DD-RSH-CAM predicts that CsSi (C2/c) (against: water) has a calculated band gap energy E_g from DD-RSH-CAM of 2.53 eV.

r²SCAN gives CuGa4Al (I4/mcm) an interband part of Im ε(ω) at a photon energy of 0.5 eV of 114, an interband part of Im ε(ω) at a photon energy of 0.75 eV of 88, an interband part of Im ε(ω) at a photon energy of 1 eV of 98, an interband part of Im ε(ω) at a photon energy of 1.25 eV of 73, an interband part of Im ε(ω) at a photon energy of 1.5 eV of 62 and an interband part of Im ε(ω) at a photon energy of 2 eV of 41.

r2SCAN+U predicts that monoclinic CoGeO3 has a largest local moment of 2.62 μB, a magnetization of 0.00 T and an energetic preference for ferromagnetism over the lowest-lying alternative ordering of -4 meV per magnetic atom. As measured, it has an ordered moment of 2.86 μB (single crystal, for Co, 3 K, single-crystal neutron diffraction).

r²SCAN predicts that Cu2InAlS4 (I-42m) has a centre of the most intense infrared absorption band of 414 cm^-1, an integrated intensity of the strongest infrared absorption band of 993 km/mol, a sum of infrared (IR) band intensities of 2207 km/mol and a maximum polar LO phonon wavenumber of 469 cm^-1.